Simulation summary

Within PBEsol, Ca2ScNbO6 (Fm-3m) is found to have a mean electron effective mass of 0.56 m_e. The (111) surface of Ti3Zn2Al2 (Cmmm) was studied in r2SCAN, where its work function equals 4.2 eV. La2Au12Al7 (P-6) was studied in r2SCAN, where its states at the Fermi level equals 0.38 per eV per atom. BiFeO3 (Pm) was studied in r²SCAN+U, where its gap slope with pressure equals -9.7 meV/GPa, its calculated gap slope with log volume equals 0.72 eV, its calculated least direct gap slope with log volume equals 2.45 eV, its log moment slope with log volume equals 0.08 and its hydrostatic bulk modulus equals 74.7 GPa. In experiments on BiFeO3 (R3c), the bulk modulus is 100 GPa (powder, synchrotron XRD in a diamond anvil cell at room temperature). In experiments on BiFeO3 (phase not stated), the pressure slope of the gap is -58 meV/GPa (bulk, low pressure, below about 3.4 GPa). Within r²SCAN+rVV10 with HSE06 band edges, Mg at the Ga position (Mg_Ga) in Ba2YGaTe5 (Cmc2_1) (remark: further charges may be stable) is found to have a transition level above valence band (+1/-1) of 0.07 eV and a transition level below conduction band (+1/-1) of 1.01 eV. Within r²SCAN+D3(BJ), Al2ZrN2 (R-3m) is found to have a lowest optical phonon at the zone centre (negative if imaginary) of 180.4 cm⁻¹. Within r²SCAN+rVV10, a Pt3Te4(0001)/FeNi3(110) junction is found to have a work of separation of 2.29 J/m², a shortest distance across of 2.49 Å and a contact potential of 0.35 eV. Within r2SCAN, Ba2Sr3Pd2 (C2/m) is found to have a colour CIELAB (L*) of 78, a colour CIELAB (a*) of -1, a colour CIELAB (b*) of 14 and a colour CIELAB (C*) of 14. The (1 0 1) surface of SrBiO2Br (Cmcm) (SrBiO2Br termination above SrBiO2Br) was studied in r2SCAN, where its empty surface states below conduction bottom equals 0.49 eV and its tensile surface stress averaged over directions equals 0.2 N/m. Within HSE06, the H interstitial paired with B at the Be position (H_i–B_Be) in wurtzite BeO is found to have a binding energy (positive if they attract) (B_Be(+1) + H_i(+1) → B_Be–H_i(+2)) of -0.68 eV, a binding energy (positive if they attract) (B_Be(+1) + H_i(-1) → B_Be–H_i(0)) of 1.31 eV and a binding energy (positive if they attract) (B_Be(-1) + H_i(-1) → B_Be–H_i(-2)) of 0.95 eV. Within PBEsol, CaAu2Se2 (P-3m1) (using the CaAg2Se2 cell parameters) is found to have a lowest optical phonon at the zone centre (negative if imaginary) of -52.61 cm⁻¹. Within r²SCAN+rVV10, palladium(001)/strontium oxide (110) (rock salt structure) (remark: this method failed a lab check: a work of adhesion's change between two substrates) is found to have a work of separation of 1.57 J/m², a work of adhesion (at most twice the metal's surface energy) of 1.57 J/m² and a contact angle of 104 degrees. Within r2SCAN, Ni14CuAs (Amm2) is found to have a states at the Fermi level of 1.10 per eV per atom. amorphous Si82Y18 oxynitride with 9% N was studied in r2SCAN (remark: a learned potential made the glass), where its formation energy equals -2.849 eV/atom. Within r2SCAN, PbAlIO6 (P312) (absolute temperature 600 K) is found to have a median free path (heat carriers) of 5.2 nm, a median speed (heat carriers) of 2.3 km/s and a median lifetime (heat carriers) of 2.9 ps. CB electrons in Bi3TaO7 (P-1) was studied in HSE06+SOC, where its highest power factor over relaxation time (300 K) equals 15 ×10¹⁰ W/(m K² s), its highest power factor over relaxation time (600 K) equals 16 ×10¹⁰ W/(m K² s) and its highest power factor over relaxation time (900 K) equals 15 ×10¹⁰ W/(m K² s). Fr2Cu2F7 (C2/m) was studied in r2SCAN, where its calculated band gap equals 0.6 eV. Within HSE06, S substituting for Se in Ag3TeSe3Br (R3m) (1 in 12) is found to have a lattice constant a of 8.216 Å, a lattice constant c of 11.93 Å, a mean distance from the doped site to its 4 nearest neighbours of 2.525 Å and a change in volume per atom of -0.894 %. EuCu4Al8 (I4/mmm) was studied in r2SCAN, where its log moment slope with log volume equals 0.02 and its hydrostatic bulk modulus equals 106 GPa. RbKMnF6 (F-43m) was studied in r²SCAN+U, where its electron density of states mass equals 4.5 m_e, its effective density of conduction states at 300 K equals 2.4e+20 per cm³, its distance to the next conduction band of its spin equals 0.15 eV, its distance to the conduction bottom of the other spin equals 0.70 eV, its hole mass equals 22 m_e and its hole density of states mass equals 25 m_e. SrAg2SnSe2S2 (C2) was studied in r²SCAN+SOC (remark: The undoped crystal's own electrons and holes change the coefficient by 10 μV/K or more up to 10¹⁸ per cm³ at 600 K and up to 10¹⁹ at 900 K, and the second set's often at heavier doping and lower temperature too. Those values hang on the gap, and on giving electrons and holes the same relaxation time. r2SCAN usually makes a gap too narrow. HSE06 gives these bands a gap of 0.83 eV), where its undoped Seebeck coefficient with scattering by density of states (300 K) equals -293 μV/K, its undoped Seebeck coefficient with scattering by density of states (600 K) equals -158 μV/K and its undoped Seebeck coefficient with scattering by density of states (900 K) equals -93 μV/K. Mg5Pd6Si (Cmmm) was studied in r2SCAN, where its permittivity at 633 nm (ε1) equals -8.4 and its permittivity at 633 nm (ε2) equals 6.3. Within PBEsol, BaPbSO6 (P312) is found to have a mean electron effective mass of 0.46 m_e. Within HSE06+BSE, BaSiF6 (R-3m) (+3% uniaxial strain along [0001], other dimensions held) is found to have a binding energy of the lowest direct exciton of 1.633 eV and a refractive index at 589 nm with excitons of 1.509.